Simulation summary

According to r2SCAN, Mn6Ga5 (C2/m) has a bulk resistivity times mean free path along the axis where the product is largest of 39.6 ×10⁻¹⁶ Ω m² and a transport spin polarisation of 8 %.
At the r2SCAN+rVV10 shifted to the HSE06 gap level, C24H30N6O6S4 (No. 2) shows a refractive index n at 9° from [010] (λ = 589 nm) of 1.66, a RI at 589 nm (vibration direction 15° from a) of 1.84 and an index of refraction at 589 nm for light polarized 19° from the c-axis of 1.97.
At the r2SCAN level, a (210)-oriented surface of cubic perovskite SrCsF3 (CsF-terminated, with SrF2 beneath, from the bulk band edges) shows a surface ionisation energy of 6.84 eV.
According to r2SCAN, Pd2SrSb (No. 33) has a Sr 4d projected DOS at the Fermi level (states/eV per Sr atom) of 0.16, a Pd 4d projected DOS at the Fermi level (states/eV per Pd atom) of 0.17, a Sb 5s projected DOS at the Fermi level (states/eV per Sb atom) of 0.017 and a Sb 5p projected DOS at the Fermi level (states/eV per Sb atom) of 0.35.
According to r2SCAN+rVV10 with HSE06 band edges, the point defect Se_Hg in Cd3HgSe4 (No. 215) (at the defect's most favorable μ limit) has a defect formation energy ΔH_D,q (q = +2, E_F = E_V) of 0.95 eV, a defect formation energy ΔH_D,q (q = +1, E_F = E_V) of 1.11 eV, a defect formation energy ΔH_D,q (q = 0, E_F = E_V) of 1.49 eV, a defect formation energy ΔH_D,q (q = -1, E_F = E_V) of 2.90 eV and a defect formation energy ΔH_D,q (q = -2, E_F = E_V) of 4.18 eV.
At the r2SCAN level, Sr2Ag4AuZn3 (P-4m2) shows a real part of the dielectric function at 633 nm of -17 and an imaginary permittivity ε″ at 633 nm of 14.
At the r2SCAN+rVV10 level, a self-trapped hole (STH) in Ca2SrP2 (No. 164) (remark: no self-trapped carrier was found) shows a trapping energy of 0.00 eV.
At the r2SCAN+rVV10 with HSE06 band edges level, cubic GaAs(110) with a pyrochlore Gd2Ti2O7(110) overlayer (remark: 4f levels left out) shows a hole barrier from Gd2Ti2O7 into GaAs of -3.26 eV and an electron barrier from GaAs into Gd2Ti2O7 of -0.08 eV.
At the the Bethe-Salpeter equation for an X-ray absorption spectrum (on r2SCAN's bands) level, α-SrGeO3 (remark: at one of O's 5 sites) shows a BSE absorption cross-section at the first O K-edge peak of 1.77 Mb.
At the r2SCAN+rVV10 level, a rhombohedral AgScO2(11-20)/TiO2(100) (P4_2/mnm) junction, lattice match 3 shows a work of separation W_sep of 1.04 J/m², a smallest cross-interface atomic separation of 1.92 Å and an interfacial dipole energy of -1.70 eV.
At the r2SCAN level, Li2SiO3 (No. 36) shows a largest eigenvalue of κ_lat (r2SCAN, phonon BTE, T = 300 K) of 16.34 W m⁻¹ K⁻¹.
At the HSE06 level, AlGa2PAs2 (No. 8) shows a theoretical lowest direct bandgap of 2.195 eV and a directionally averaged hole effective mass (harmonic mean) of 0.210 mₑ.
According to r2SCAN, a-Fe71Ta20C9 (remark: a learned potential made the glass; this method failed its lab check) has a lattice component of the thermal conductivity at 300 K of 0.63 W m⁻¹ K⁻¹.
According to r2SCAN+rVV10 with HSE06 band edges, Ir(111) deposited on molybdite-structured MoO3(100) has an n-type SBH of 0.41 eV.
According to r2SCAN, SnPt4Ba2Sb3 (No. 115) has an imaginary part of the dielectric constant due to interband transitions at 0.5 eV of 60, an imaginary part of the dielectric constant due to interband transitions at 0.75 eV of 30, an imaginary part of the dielectric constant due to interband transitions at 1 eV of 22, an imaginary part of the dielectric constant due to interband transitions at 1.25 eV of 17, an imaginary part of the dielectric constant due to interband transitions at 1.5 eV of 17 and an imaginary part of the dielectric constant due to interband transitions at 2 eV of 14.
At the linear response in r2SCAN level, In4Se3S2 (No. 12) shows a total EPC strength of 0.51.
At the r2SCAN and HSE06 level, α-AgF2 shows a strongest infrared line wavenumber of 441 cm^-1, an integrated intensity of the strongest infrared absorption band of 331 km/mol, a sum of IR intensities of 751 km/mol and a largest ω_LO among the polar modes of 532 cm^-1.
At the r2SCAN level, AuCs2BrF8 (No. 71) shows an avg. Bader charge (Cs) of 0.95 e, an avg. Bader charge (Au) of 1.52 e, an avg. Bader charge (Br) of 1.52 e and an avg. Bader charge (F) of -0.62 e.
At the r2SCAN+rVV10 level, NbMn2Te3 (No. 11) shows an in-plane effective electron mass m*_e,∥ of 0.98 mₑ, a density-of-states mass of conduction electrons of 3.7 mₑ, a 300 K effective density of conduction-band states N_C of 1.8e+20 cm⁻³, a ΔE to next CB (same spin) of 0.15 eV, an effective mass (holes) of 0.35 mₑ and an in-plane hole effective mass of 0.24 mₑ.
According to r2SCAN, Ga6Ti5 (No. 65) has a DOS within ~0.4 eV of E_F of 0.624 states/eV per atom.
At the r2SCAN level, CaIr2As2 (I4/mmm) (on the lattice of SrIr2As2) shows a lowest q = 0 optical phonon frequency ν_opt (minus sign if imaginary) of 69.29 cm^-1.
According to vdW-DF-C09, AuSn (Pnma) (remark: doubtful: it relaxed to a cell whose proportions differ from the given one's by over 8%) has an E_f of -0.14 eV atom⁻¹. When AuSn (P63/mmc) is measured, the formation enthalpy is -30.5 kJ/mol (at 273 K, by metal solution calorimetry).
At the r2SCAN level, CuAgZnGa (P4mm) shows a Cu–Ga nearest-neighbor distance of 2.57 Å, a Cu–Zn nearest-neighbor distance of 2.57 Å and a nearest-neighbour Ag–Ag distance of 2.81 Å.
At the r2SCAN+U level, NiMg14SrO16 (No. 123) shows an rms vibrational amplitude of strontium along a single axis at T = 0 K of 0.035 Å, an rms vibrational amplitude of magnesium along a single axis at T = 0 K of 0.049 Å, an rms vibrational amplitude of nickel along a single axis at T = 0 K of 0.038 Å and an rms vibrational amplitude of oxygen along a single axis at T = 0 K of 0.055 Å.